Computed values

At the r2SCAN level, GaNi$_{5}$Ti$_{6}$ in #2 shows a cell volume per atom of 13.8 Å^3/atom.
At the r2SCAN level, Os$_{4}$Er$_{3}$Ge$_{13}$ in #223 shows a cell volume per atom of 18.2 Å^3/atom.
According to r2SCAN, ScHfMn4 in F-43m has a cell volume per atom of 16.0 Å^3/atom.
According to r²SCAN+SOC, β-brass (CuZn) in #221 has a cell volume per atom of 12.4 Å^3/atom. In the lab, it shows a volume of 12.77 Å³/atom (diffraction).
At the r2SCAN level, Hf$_{3}$Th$_{7}$O$_{20}$ in #1 shows a cell volume per atom of 14.0 Å^3/atom.
At the r2SCAN level, ZrCoIn in P-62m shows a cell volume per atom of 17.7 Å^3/atom.
According to r²SCAN+U, a substitutionally disordered alloy of LuV$_{0.875}$Ni$_{0.125}$O$_{3}$ in #62 has a cell volume per atom of 10.9 Å^3/atom.
At the r²SCAN+U+rVV10 level, MnCuCl$_{5}$ in #15 shows a cell volume per atom of 22.6 Å^3/atom.
At the SevenNet-l3i5 (machine-learned potential) level, Nb4RuIrCo6 in P2/m shows a cell volume per atom of 13.6 Å^3/atom.
At the r2SCAN level, In$_{4}$GaAs$_{2}$Sb$_{3}$ in #119 (+3% uniaxial strain along [100]) shows a cell volume per atom of 31.6 Å^3/atom.
According to r2SCAN, CuHg2BS4 in I-4 has a cell volume per atom of 19.2 Å^3/atom.
According to r²SCAN+rVV10, VNi2Ga in Fm-3m has a cell volume per atom of 11.7 Å^3/atom. As measured, it has a volume of 12.23 Å³/atom (diffraction).